{"compound": "GaTi2Te4", "space_group": "C2/m", "method": "r2SCAN+rVV10", "nearest neighbours (Ti–Te) [Å]": 2.74, "nearest neighbours (Ga–Te) [Å]": 3.01}
{"compound": "Cs2Ce2O5", "space_group": "C2/m", "method": "r2SCAN shifted to the HSE06 gap", "refractive index at long wavelengths": 1.85, "electronic permittivity": 3.41, "refractive index at 589 nm": 1.90, "birefringence at long wavelengths": 0.075, "birefringence at 589 nm": 0.081, "Abbe number": 19}
{"compound": "Ba6PtRu2O12Cl2", "space_group": "P-3m1", "method": "r2SCAN and HSE06", "electronic permittivity": 3.71, "ionic permittivity": 10.3, "refractive index": 1.93, "birefringence": 0.029, "reflectance below the gap": 0.100, "electronic polarisability [Å³ per formula unit]": 50.4}
{"compound": "Y2HfZn6", "space_group": "P6/mmm", "method": "r2SCAN meta-GGA", "colour CIELAB (L*)": 76, "colour CIELAB (a*)": 2, "colour CIELAB (b*)": 15, "colour CIELAB (C*)": 15}
{"compound": "alpha-Ta", "system": "+2.4% [111] uniaxial strain, lateral dimensions fixed", "method": "MS-PBEl", "density of states within about 0.2 eV of the Fermi level [states/eV per atom]": 1.372, "mean Fermi velocity [10⁵ m/s]": 5.883, "Drude plasma energy (mean over directions) [eV]": 8.920, "Drude plasma energy (in the basal plane) [eV]": 8.919, "Drude plasma energy (along c) [eV]": 8.921, "resistivity times mean free path, ρλ (mean over directions) [10⁻¹⁶ Ω m²]": 4.203, "experimental value": "unstrained Ta (Im-3m): plasma energy = 7.2 eV (295 K, Drude fit), plasma energy = 6.2 eV"}
{"compound": "LiYI3", "space_group": "P2_1/m", "method": "r2SCAN+rVV10", "energy above hull [meV/atom]": 50, "cohesive energy [eV/atom]": 3.46, "density [g/cm³]": 4.61, "formation energy with spin-orbit coupling [eV/atom]": -1.375}
{"compound": "L12 Pt3Ag", "space_group": "Pm-3m", "system": "+0.8% biaxial strain in the (001) plane", "method": "r2SCAN meta-GGA", "remark": "doubtful", "density of states within about 0.2 eV of the Fermi level [states/eV per atom]": 0.886}
{"compound": "TaPdNi2Ge2", "space_group": "P4mm", "method": "DFT (PBEsol)", "net magnetic moment [μB per atom]": 0.04}
{"compound": "NaKPdC2", "space_group": "P3m1", "method": "r2SCAN meta-GGA", "lowest optical phonon at the zone centre (negative if imaginary) [cm⁻¹]": 64.17}
{"compound": "CsAgHBr3", "space_group": "C2/m", "method": "r2SCAN+rVV10", "distance to the next valence band [eV]": 0.00}
{"compound": "PbMgCd2Zn2Se6", "space_group": "Cm", "method": "DFT (PBEsol)", "static dielectric constant": 12.8}
{"compound": "Zn2GaO2N", "space_group": "Cmc2_1", "system": "electrons in the conduction band", "method": "HSE06 + SOC", "highest power factor over relaxation time (300 K) [×10¹⁰ W/(m K² s)]": 1.9, "highest power factor over relaxation time (600 K) [×10¹⁰ W/(m K² s)]": 5.3, "highest power factor over relaxation time (900 K) [×10¹⁰ W/(m K² s)]": 9.6}